* β-SrCN$_2$: PBE0@PBE theoretical band gap 5.1 eV
* Ta$_2$W$_2$GeSi$_7$ (Imm2), neutral point defect $\mathrm{Va_{Si}}$ (site 3 of 7), 24-atom supercell: DFT-LDA near-Fermi-level density of states (DOS, window half-width ≈ 0.4 eV) 0.381 states/eV per atom
* Al$_2$NP (P-4m2): DFT-LDA V/N 14 Å^3/atom
* GaAlSb2 (P-4m2), +2.25% biaxial strain in the (001) plane: DFT (PBEsol) lowest optical phonon frequency at Γ (imaginary shown as negative) 57.97 cm-1, lattice thermal conductivity (κ$_{xx}$ + κ$_{yy}$ + κ$_{zz}$)/3 at 300 K 30.79 W/m-K, κ$_L$ perpendicular to c at 300 K 32.52 W/m-K, lattice contribution to the c-axis thermal conductivity at 300 K 27.34 W/m-K, average κ$_L$ at 300 K (isotopically pure) 31.39 W/m-K
* Ba2CeWO6 (R-3): r2SCAN+U total magnetic moment per atom 0.2 μB/atom
* Ga$_5$SbP$_4$ (Imm2): HSE06 hybrid DFT total magnetic moment per atom 0.0 μB/atom
* CsPbI$_3$ (Fddd): r2SCAN+rVV10 total magnetic moment per atom 0.0 μB/atom
* As$_2$Se$_3$ (P2$_1$/c), 2D sheet, 2L: PET-OMat-S+D3(BJ) (machine-learned potential) cleaving energy 0.4 J/m2
* RbY$_2$SbS$_5$ (P2$_1$/m): r2SCAN+rVV10 V/N 28 Å^3/atom
* PdSe (P63/mmc): DFT (PBEsol) electrical resistivity at 300 K 37 μΩ cm
* BaLi$_5$ (P6/mmm): MACE-MPA-0 (machine-learned potential) V/N 29 Å^3/atom
* CdPbI₃(0001) (P3̄1m): r2SCAN+rVV10 γ$_{surf}$ 0.1 J/m2
* HfTaSe$_4$ (C2/m), 2D sheet, thickness 1 layer: PBE+D3(BJ) cleaving energy 0.5 J/m2
* AlBN$_2$ (P3m1), under biaxial strain of +2.4% in the (10-10) plane: DFT (PBEsol) unit-cell edge length c 4.781 Å, mass per unit volume 3.214 g/cm3, mean nearest-neighbour distance 1.645 Å, shortest N nearest-neighbour distance 1.540 Å, longest N–X distance (X = first-shell neighbor) 1.934 Å, strain perpendicular to the (10-10) plane -1.366 %
* Pd (Fm-3m), at 4 GPa: EAM (force field) V/N 14 Å^3/atom; vs experiment: Pd (Fm-3m) at ambient pressure: volume = 14.71 Å³/atom (diffraction)
* ScSbTe$_3$ (P3m1): DFT-LDA hole conductivity effective mass (directional harmonic mean) 0.680 m0
* LiLuTl$_6$ (Fm-3m): anisotropic Eliashberg theory in PBEsol superconducting transition temperature from anisotropic Eliashberg theory 2.3 K
* VZrC$_2$ (P-6m2): r2SCAN meta-GGA V/N 13 Å^3/atom
* PtGa$_2$Te$_4$ (I4/m): DD-r2SCANH with spin-orbit coupling DD-r2SCANH minimum direct gap minus fundamental gap 0.43 eV
* Zr$_3$N$_4$ (Pnma): GW (G0W0@r2SCAN) theoretical band gap 1.9 eV; vs experiment: band gap = 1.8 eV (optical absorption)
* ZrTaC$_2$ (P4/mmm): r2SCAN meta-GGA in-plane ρλ product 10.43 10⁻¹⁶ Ω m², ρ$_{0λ}$ along c 9.251 10⁻¹⁶ Ω m²
* MnTiVO$_4$ (P4$_1$22): r2SCAN+U ΔE$_f$ -2.7 eV atom⁻¹
* La$_3$Sb (Pm-3m): linear response in PBEsol electron-phonon coupling parameter λ$_{el}$-ph 0.87
* Ba$_2$Zn$_3$Bi$_4$ (P4mm): r2SCAN+rVV10 mass per unit volume 8.12 g/cm3, energy relative to competing phases 35 meV per atom, cohesive energy E$_c$ 2.71 eV atom⁻¹, density of states at the Fermi energy 0.24 per eV per atom